DFT results

SrVHTeO6 [P21/c, no. 14], (100) surface plane, SrHO-terminated, with O beneath, from the bulk band edges / r²SCAN / surface ionization energy 6.49 eV
cubic Laves phase CaIr2, (311) surface plane / r²SCAN / surface energy 1.80 J/m²
MnP4O11 [P21/c, no. 14] / r2SCAN+U / energy above hull 0.0 meV/atom / density 2.65 g/cm³
a-B2O3/GaN / r2SCAN with hybrid band edges (remark: a learned potential made the glass) / hole barrier 2.54 eV
Ba2RhSb (barium rhodium antimonide) [Amm2, no. 38] / r2SCAN+rVV10 / colour CIELAB (L*) 72 / colour CIELAB (a*) -1 / colour CIELAB (b*) 8 / colour CIELAB (C*) 8
Bi8Se3 (bismuth selenide) [R-3m, no. 166] / r2SCAN+D4, with independent particles / film's extinction coefficient k at 193 nm 1.32 / film's refractive index n at 193 nm 0.84
Ba4SnSiO8 [Pm] / HSE06 / calculated band gap 4.84 eV
C16H12FNO2S [P-1] / r²SCAN / r2SCAN gap without the coupling 3.52 eV
Ag3PtCl2F6 [C2/m, no. 12] / r²SCAN / electrons per atom (filled shells, F 2p) 5.6 / band centre from the Fermi level (filled shells, F 2p) -4.29 eV
CaHfO3 [R-3] / r²SCAN / electron effective mass 0.65 electron masses
Nb2S9 (niobium sulfide) [P-1, no. 2], Te atom occupying a S lattice site (site 5 of 9), 5.56% Te / RS-DDH / calculated widest gap near the Fermi level 1.844 eV / calculated gap between filled and empty levels 1.844 eV
KPbLaBr6 (potassium lead lanthanum bromide) [P-31c, no. 163] / r2SCAN+rVV10 / gap slope with pressure 8.0 meV/GPa / calculated gap slope with log volume -0.12 eV / calculated least direct gap slope with log volume -0.22 eV / hydrostatic bulk modulus 14.7 GPa
ScZrP2 [R-3m] / MS-B86bl / calculated band gap 0.00 eV
PtSbS4 [C2/m, no. 12] / r2SCAN+rVV10 / mean Bader basin volume (Pt) 15.8 Å³ / mean Bader basin volume (Sb) 17.0 Å³ / mean Bader basin volume (S) 23.6 Å³
Ag4Mg2F9 [C2/c] / HSE06 / calculated gap of one spin 3.80 eV
C2H5N3O4S2 [P212121, no. 19] / r2SCAN+rVV10 / electron effective mass 7.90 electron masses
Cd3Zn2Sn intermetallic [P4/mmm, no. 123] / PBEsol / lowest optical phonon at the zone centre (negative if imaginary) -28.98 cm⁻¹
Heusler Ru2TiSn, at 300 K / r²SCAN / lattice thermal conductivity 20 W/(m K) / isotopically pure lattice thermal conductivity 24 W/(m K) / lattice thermal conductivity in 100 nm grains 13 W/(m K) / lattice thermal diffusivity 7.9 mm²/s / isochoric heat capacity 2.51 MJ/(m³ K) / heat capacity weighted anharmonic linewidth percent of frequency 0.28
ScCu4Zn4 intermetallic [I4/mmm, no. 139] / r²SCAN / resistivity times mean free path along worst axis 12.5 ×10⁻¹⁶ Ω m²
NbSI2 [C2, no. 5] / HSE06+D3 / density 4.944 g/cm³ / mean distance to the nearest neighbour 2.489 Å / lattice constant a 14.62 Å / lattice constant b 4.826 Å / lattice constant c 7.495 Å / β of the conventional cell 105.8 °
Sc3AsS2 [P-3m1, no. 164] / r²SCAN / states at the Fermi level 0.45 per eV per atom
HgPt2Se3 (mercury platinum selenide) [P-3m1, no. 164] / HSE06 / calculated band gap 0.00 eV
B1 barium oxide, +0.5% biaxial strain in the (110) plane / PBEsol (remark: without LO-TO splitting) / highest zone-center phonon 96 cm⁻¹; vs experimental value: unstrained BaO (Fm-3m): highest zone-centre phonon = 146 cm⁻¹ (infrared TO mode)
Al2Ge2O7 [C2/c, no. 15] / r2SCAN+rVV10 / largest acousto-optic figure of merit for longitudinal sound 0.33 10⁻¹⁵ s³/kg / largest Brillouin figure n⁷p²/ρv 39.9 10⁻⁹ m² s/kg / change of the mean refractive index with pressure 1.45 10⁻³ per GPa / largest stress-optic coefficient 3.42 per TPa